Computed values

BaCe2VN5 (space group Immm) / DFT (r2SCAN) / ΔH_f -1.35 eV per atom
rutile MgF₂, pressurized to 3 GPa / DFT-PBEsol / a 4.579 angstrom / cell length c 3.032 angstrom / density 3.255 g/cm^3 / mean nearest-neighbour distance 1.961 angstrom / distance from magnesium to the closest atom in its first coordination shell 1.961 angstrom / longest Mg–neighbour distance in the first coordination sphere 1.982 angstrom [measured: MgF2 (sellaite, rutile type, P42/mnm) at ambient pressure: density = 3.177 g/cm³ (291 K, X-ray diffraction); MgF2 (tetragonal, P42/mnm) at ambient pressure: a = 4.623, c = 3.052 Å (298 K)]
UMnSbN (space group P4/nmm), compare: mixture / LDA against the same mixture / LDA energy relative to the mixture of competing phases 81 meV/atom
CaAsN (space group Pnma), temperature: 300 / Boltzmann equation in PET-MAD, on a structure that the potential relaxed and DFT didn't / κ_C/(κ_P + κ_C) at 300 K (phonon BTE, ML potential) 10 % / relative weight of the four-phonon channel in the scattering of phonons that carry heat, from MLIP-based Boltzmann transport at 300 K 11 % / phonon mean free path at 50% cumulative lattice thermal conductivity at 300 K (BTE, machine-learning potential) 8.6 nm
Ho₂Cu₃AgSi₄ (space group P4̄m2) / DFT (r2SCAN) / density 7.64 g/cm^3 / electronic DOS g(E_F) 0.19 per eV per atom
YOI (space group P4/nmm) / PBE+D3(BJ) / total (electronic + ionic) dielectric constant 13.0
Sm₃Pd₂Sn₃ (space group Cmcm) / DFT-PBE (remark: 4f levels left out) / calculated band gap 0.00 eV
half-Heusler YNiSb / PET-OMat-S (machine-learned potential) / average lattice thermal conductivity at 300 K 8.317 W/m·K / orientation-averaged phonon thermal conductivity at 300 K for isotopically pure material 8.554 W/m·K [measured: thermal conductivity = 2.3 W/(m K) (300 K, lattice part)]
MgCdIn (space group P4mm) / DFT (r2SCAN) / magnetic moment per atom 0.00 μ_B/atom
LuAu2In (space group Fm-3m) / DFT (r2SCAN) / ΔH_f -0.73 eV per atom
CaH₂B₂O₅ (space group I4̄2m) / DFT (r2SCAN) / magnetic moment per atom 0.00 μ_B/atom
AuGeAs₂Te₅ (space group P2/m) / r2SCAN+rVV10 / density 6.73 g/cm^3 / ΔE vs. competing phases 58 meV/atom / cohesive energy 2.93 eV per atom
Li₂NiGa₄ (space group P4/mmm), element: Li / derived from the filling of voids (a learned potential's choice of filling) / gravimetric capacity when filled with Li 75 mAh/g
BeTe (space group F4̄3m) / PET-OMAD-S (machine-learned potential) / Poisson's ratio (Voigt–Reuss–Hill average) 0.230 / polycrystalline longitudinal sound velocity 4.630 km/s / transverse sound velocity v_t of the polycrystalline aggregate 2.743 km/s / θ_D from the mean sound velocity 322.1 K
LaAlF₆ (space group R3̄m) / DFT (r2SCAN) / calculated band gap 5.82 eV
Na₄NiOF₄ (space group P4/nmm) / r2SCAN+U / density 3.58 g/cm^3 / ΔE vs. competing phases 58 meV/atom
(100) Pb₄TeSSe₂ surface (space group I4/mmm), film 15.4 angstroms in thickness / r2SCAN+rVV10 / calculated direct gap E_g,dir 0.542 eV
KZnBi (space group P6₃/mmc) / HSE06 with spin-orbit coupling / bandgap calculated using HSE06 with SOC 0.19 eV / topological bandgap E_g,topo (HSE06) 0.19 eV
GeS (space group R3m) / DFT-PBEsol / density 4.49 g/cm^3 [measured: GeS (amorphous): density = 3.31 g/cm³ (freshly precipitated powder)]
Th2S3-type Ti₂O₃ (space group Pnma), +3% equibiaxial strain in (001) / WC (remark: doubtful: the gap is so narrow that the bands may be crossed or inverted) / calculated band gap 0.11 eV [measured: unstrained Ti2O3 (R-3c): band gap = 0.1 eV]
AgHoTe₂ (space group P4̄2₁m) / strained cells' stresses (PBEsol) / P-wave modulus (AMSET input) 79 GPa
ZrTiC (space group R3m) / DFT-PBEsol / (ρλ)_ab 12.81 10⁻¹⁶ Ω m² / (ρλ)_c 22.34 10⁻¹⁶ Ω m²
CaMnOsGe₂ (space group I4̄m2) / DFT (r2SCAN) / cell volume per atom 17.9 Å3/atom
Ce₃BiO₄Cl₄ (space group Pmm2) / r2SCAN+U / cell volume per atom 19.1 Å3/atom